Computed values

Calculations on SnBiAs$_2$ (space group R3m) with r²SCAN+rVV10 yield a ρλ along the worst axis of 20.0 ×10⁻¹⁶ Ω m².
Calculations on Cu2TiF8 (space group C2/m) with r²SCAN+U yield a magnitude of the Ti quadrupole coupling constant of 18.1 MHz and a highest zero-field quadrupole resonance frequency of the Ti nuclei of 3.84 MHz.
Calculations on amorphous Si70Al30 oxynitride with 67% N with r²SCAN+rVV10 (remark: a learned potential made the glass) yield a mass density (ρ) of 2.95 g/cm3.
Measurements on ZnTe (P63mc) find a band gap of 2.3 eV (nanostructure, micro-photoluminescence of single nanowires at room temperature). Measurements on unstrained ZnTe (F-43m) find a hole mass of 0.68 m_e. With HSE06, we obtain for wurtzite ZnTe (space group P63mc) (-2.4% biaxial strain in the (10-10) plane, other dimensions held) a theoretical minimum vertical band gap of 2.334 eV, a harmonic average of the effective mass of holes over crystal directions of 0.313 m₀, a strain energy per atom of 13.18 meV per atom and an avg. in-plane stress (+ = tension) of -3.052 GPa.
Calculations on HfTaW4 (space group F-43m) with r²SCAN yield an E$_{form}$ of -0.07 eV/atom.
Calculations on WC-type niobium nitride ([1-100], [0001] shear strain component = +2.25%) with PBEsol+DMFT yield a maximum dynamically screened moment of a d shell in the paramagnetic state of 0.059 μ_B and a maximum short-time (τ = 0) d-shell moment of 1.567 μ_B.
With r²SCAN+rVV10 and r²SCAN, we obtain for SrCaSeS (space group R3m) a C$_{11}$ of 98.9 GPa, a C$_{12}$ of 27.7 GPa, a C$_{13}$ of 35.2 GPa, a C$_{33}$ of 92.8 GPa, a C$_{44}$ of 44.7 GPa and a C$_{14}$ of 11.0 GPa.
Calculations on CrNb$_2$Te$_4$ (space group C2/m) with r²SCAN yield a ħω_p of 1.18 eV, an rms Fermi velocity ⟨v_F²⟩^(1/2) of 2.13 ×10⁵ m/s, a product of resistivity and mean free path of 82.0 ×10⁻¹⁶ Ω m², a ħω_p,min of 0.86 eV, a maximum Drude plasma frequency of 1.40 eV and a ρ$_{0λ}$ along the best axis of 59.4 ×10⁻¹⁶ Ω m².
With the Bethe-Salpeter equation (on r²SCAN's bands), we obtain for Rb$_2$AgVSe$_4$ (space group Fddd) a Bethe-Salpeter binding energy E$_b$ of the first singlet exciton of 0.818 eV, an energy of the first bright exciton relative to the lowest singlet exciton of 218 meV, an E(first non-dark singlet) − E(S$_1$) of 206 meV and an energy of the lowest singlet exciton relative to the lowest triplet of 128.8 meV.
With PBEsol, we obtain for the (100) surface of Bf-titanium monoboride (9.8 Å thin film) a work function of 3.86 eV.
Calculations on a nitrogen-for-oxygen substitution (N$_\text{O}$) in NaPr(SeO$_4$)$_2$ (space group P-1) (Wyck. 2i, x/a = 0.27, y/b = 0.8, z/c = 0.98) with HSE06 (remark: further charges may be stable; 4f levels left out) yield an E(3+/2+) - E$_{VBM}$ of 1.33 eV, an E$_{CBM}$ - E(3+/2+) of 4.45 eV, an E(2+/+) - E$_{VBM}$ of 1.43 eV, an E$_{CBM}$ - E(2+/+) of 4.35 eV, an E(+/0) - E$_{VBM}$ of 3.06 eV and an E$_{CBM}$ - E(+/0) of 2.72 eV.
Calculations on VIr3 (space group Pm-3m) (at 9 GPa) with r²SCAN yield a frequency of the lowest Γ-point optical mode (negative values denote imaginary frequencies) of 128.6 cm-1.
With r²SCAN, we obtain for VW4Mo4 (space group Fmmm) a rigidity modulus of 137 GPa, a modulus of elasticity in tension of 354 GPa, a Poisson ratio of 0.29, a calculated density of 13.9 g/cm3, a bulk modulus B of 287 GPa and a universal anisotropy of 0.14.
Calculations on NbWMoS$_6$ (space group P3m1) with vdW-DF2 yield a D(E) averaged from about 0.4 eV below to about 0.4 eV above E$_F$ of 0.263 states/eV per atom.
Calculations on Ba$_4$Sr$_4$Mg (space group I4/m) with r²SCAN yield an asymmetry parameter of the electric field gradient at Mg of 0.00.
With r²SCAN with HSE06 band edges, we obtain for ZrSi2 on InAs(001) (remark: this method failed a lab check: a barrier's change between two contacts on one III–V crystal; this method failed a lab check: a barrier's change between two nitrides or other such compounds on Si or Ge) a Φ$_{Bn}$ of -0.584 eV and a Φ$_{Bp}$ of 0.833 eV.
Calculations on RaSr$_2$Cd$_6$As$_6$ (space group P-31m) with r²SCAN yield a theoretical E$_g$ of 0.57 eV.
With r²SCAN+rVV10, we obtain for glassy C (2.8 g/cc) (remark: a learned potential made the glass) a Cahill–Pohl κ$_{min}$ at 300 K of 1.9 W/mK, a Cahill minimum lattice thermal conductivity κ$_{min}$ at high temperature of 4.8 W/mK, a P-wave velocity V$_P$ of 14.5 km s⁻¹ and a transverse acoustic velocity of 8.85 km s⁻¹.
Calculations on conduction-band electrons in pyrochlore lanthanum stannate with r²SCAN+SOC yield a Seebeck coefficient α for a doping density of 1e+18/cm³ at 900 K of -507 μV/K, a Seebeck coefficient α for a doping density of 1e+19/cm³ at 900 K of -311 μV/K and a Seebeck coefficient α for a doping density of 1e+20/cm³ at 900 K of -135 μV/K.
Calculations on Ru$_4$Ni (space group Immm) with PET-OMat-S (machine-learned potential) yield a mean atomic volume of 13.3 Å³ per atom.
With HSE06, we obtain for a chemically disordered alloy of Rh$_{0.25}$W$_{0.75}$O$_2$ (space group P4$_2$/mnm) a theoretical E$_g$ of 0.00 eV.
With r²SCAN, we obtain for BaPd$_5$ (space group P6/mmm) an electron-phonon resistivity at 300 K of 27.0 μΩ·cm.
With r²SCAN+rVV10 with HSE06 band edges, we obtain for SrO(100) grown on rhombohedral GeTe(11-20) an E$_c$(film) - E$_c$(substrate) of 3.45 eV.
With r²SCAN, we obtain for ZrRu$_2$ (space group Fd-3m) a principal EFG component V$_{zz}$ at the Zr site of 0.07 ×10²¹ V/m², an asymmetry parameter of the electric field gradient at Zr of 0.00, a magnitude of the Zr quadrupole coupling constant of 0.298 MHz, a highest zero-field quadrupole resonance frequency of the Zr nuclei of 0.089 MHz, a principal EFG component V$_{zz}$ at the Ru site of -4.66 ×10²¹ V/m² and an asymmetry parameter of the electric field gradient at Ru of 0.03.